{"formula": "Ga₃P₂As", "sg": "P3m1, no. 156", "xc": "LDA+SOC", "calculated minimum direct band gap [eV]": 1.026}
{"formula": "WC-type NbN", "case": "pressurized to 1.5 GPa", "xc": "DFT-PBEsol", "V/N [Å³ per atom]": 11, "experimental value": "NbN (P-6m2) at ambient pressure: volume 10.44 Å³/atom (diffraction)"}